First-principles data

According to DFT-r2SCAN, YPdGa5 (space group P4/mmm) (remark: metallic, and in good metals electrons carry most of the heat) has a ratio of bulk modulus to shear modulus of 2.08, a v$_{l}$ of 4.49 km/s, a transverse acoustic velocity of 2.43 km/s, a Debye velocity of 2.71 km/s, a θ$_{D}$ of 306 K and a lower limit of lattice thermal conductivity of 0.75 W m-1 K-1. At the AM05 level, TiCu$_{2}$Al intermetallic (space group Fm-3m, No. 225) (uniaxial ε_[110] = +3%, ε$_{⊥}$ = 0) shows a DOS within ~0.2 eV of E$_{F}$ of 0.441 states/eV per atom, a mean Fermi speed of 4.790 10⁵ m/s, an E$_{strained}$ − E$_{unstrained}$ of 9.261 meV atom⁻¹ and an applied uniaxial stress (σ > 0 for tension) of 7.360 GPa. According to r2SCAN+rVV10, Rb$_{2}$AsI$_{5}$ (space group I4mm, No. 107) has an electron eff. mass (ab plane) of 0.43 m₀ and an electron effective mass along c of 1.1 m₀. When SiO2 (P3221) is measured, the volume is 12.54 Å³/atom (diffraction). At the BKS (force field) level, pyrite-type SiO2 (space group Pa-3) shows a volume of 7.1 Å³/atom. According to DFT-HSE06, ZnGaAlF$_{6}$ (zinc gallium aluminum fluoride) (space group P312, No. 149) has a calculated band gap of 5.54 eV. According to r2SCAN+rVV10, BiScSe$_{3}$ (bismuth scandium selenide) (space group P2$_{1}$/m, No. 11) has an elastic stiffness constant C$_{46}$ of 2.7 GPa. At the DFT-r2SCAN level, calcium tellurate (space group Pbcn, No. 60) shows an average on-site force constant of Ca of 118 N/m, an average on-site force constant of Te of 763 N/m and an average on-site force constant of O of 237 N/m. At the r2SCAN+rVV10 level, Au$_{3}$VSe$_{4}$ (gold vanadium selenide) (space group P-43m, No. 215) shows a ratio of bulk modulus to shear modulus of 2.49, a v$_{l}$ of 2.69 km/s, a transverse acoustic velocity of 1.38 km/s, a Debye velocity of 1.54 km/s, a θ$_{D}$ of 154 K and a lower limit of lattice thermal conductivity of 0.34 W m-1 K-1. At the DFT-r2SCAN level, VCoRhIr intermetallic (space group Pmmm, No. 47) shows a d ln μ/d ln V of the magnetic moment μ of 2.62 and a bulk modulus of 260 GPa. According to DFT-r2SCAN, Co3InSnS2 (space group R-3m) has an absolute value of the nuclear quadrupole coupling constant of sulfur of 10.3 MHz and a highest NQR transition frequency for S of 5.16 MHz. According to DFT-r2SCAN, ScAu$_{2}$In intermetallic (space group Fm-3m, No. 225) has a total magnetic moment per atom of 0.00 Bohr magnetons per atom. According to DFT-r2SCAN, Ni$_{2}$AuSe$_{4}$ (nickel gold selenide) (space group P-1, No. 2) has an elastic stiffness constant C$_{44}$ of 6.8 GPa, an elastic stiffness constant C$_{55}$ of 13.4 GPa, an elastic stiffness constant C$_{66}$ of 17.1 GPa, an elastic stiffness constant C$_{14}$ of 9.1 GPa, an elastic stiffness constant C$_{15}$ of -2.7 GPa and an elastic stiffness constant C$_{16}$ of 5.0 GPa. At the r2SCAN shifted to the HSE06 gap level, Ba$_{2}$BN$_{2}$F (space group Pnma, No. 62) shows a n (E ∥ a, λ = 589 nm) of 1.97, a n$_{b}$(589 nm) of 1.87 and a refractive index along the c axis at 589 nm of 2.04. According to DFT-PBEsol, Re$_{2}$OsC (rhenium osmium carbide) (space group P6$_{3}$/mmc, No. 194) has a volume of 12.1 Å³/atom. At the DFT-PBEsol level, the (10-10) facet of PtReN$_{2}$ (platinum rhenium nitride) (space group P6$_{3}$/mmc, No. 194) shows a surface energy of 2.65 J/m^2. At the r2SCAN with HSE06 band edges level, a missing yttrium atom (v$_{\mathrm{Y}}$) in CaY$_{2}$S$_{4}$ (calcium yttrium sulfide) (space group Pnma, No. 62) (growth environment most conducive to this defect, lattice site 4c (0.39, 0.25, 0.92)) (remark: further charges may be stable) shows a formation energy (E$_{F}$ = E$_{g}$/2) of 2.58 eV.